{"formula": "C14 TiCr2", "sg": "P63/mmc", "experiment": "volume = 14.05 Å³/atom (diffraction)", "xc": "rMS-RPBEl", "V/N [Å^3/atom]": 13.2}
{"formula": "Ti2Zn3Sn", "sg": "Pm", "xc": "DFT (r2SCAN)", "V/N [Å^3/atom]": 16.3}
{"formula": "Y3NbO7", "sg": "Cmcm", "xc": "DFT (r2SCAN)", "V/N [Å^3/atom]": 13.0}
{"formula": "Sn2GeSi9", "sg": "P3m1", "case": "+1.2% uniaxial strain along [0001]", "xc": "hybrid DFT (HSE06)", "V/N [Å^3/atom]": 22.6}
{"formula": "Sr2Pd2In", "sg": "Fdd2", "experiment": "Sr2Pd2In (C2/c): volume = 25.54 Å³/atom (diffraction)", "xc": "DFT (r2SCAN)", "V/N [Å^3/atom]": 26.1}
{"formula": "SmRhBi", "sg": "Pnma", "xc": "DFT (r2SCAN)", "V/N [Å^3/atom]": 23.1}
{"formula": "Hf3NbPd2", "sg": "P4mm", "xc": "DFT-PBEsol", "V/N [Å^3/atom]": 18.4}
{"formula": "RbBr2Cl4", "sg": "I-42d", "xc": "r²SCAN+rVV10", "V/N [Å^3/atom]": 30.1}
{"formula": "(CH4)(S8)", "sg": "P4/n", "xc": "r²SCAN+rVV10", "V/N [Å^3/atom]": 18.8}
{"formula": "Y3ZrPt12", "sg": "P4/mmm", "xc": "DFT (r2SCAN)", "V/N [Å^3/atom]": 16.9}
{"formula": "L11 AgSbTe2", "experiment": "AgSbTe2 (P4/mmm): volume = 27.91 Å³/atom (293 K, diffraction)", "xc": "r²SCAN+rVV10", "V/N [Å^3/atom]": 27.8}
{"formula": "Sc2SeP", "sg": "R-3m", "xc": "hybrid DFT (HSE06)", "V/N [Å^3/atom]": 19.4}
{"formula": "SrLa5Se6", "sg": "C2/m", "xc": "r²SCAN+rVV10", "V/N [Å^3/atom]": 28.3}
{"formula": "BaCoGaN2", "sg": "P21", "xc": "DFT (r2SCAN)", "V/N [Å^3/atom]": 17.8}
{"formula": "CaAl2O(BO3)2", "sg": "R32", "xc": "DFT (r2SCAN)", "V/N [Å^3/atom]": 13.1}
{"formula": "HfZr2O", "sg": "C2", "xc": "DFT (r2SCAN)", "V/N [Å^3/atom]": 17.6}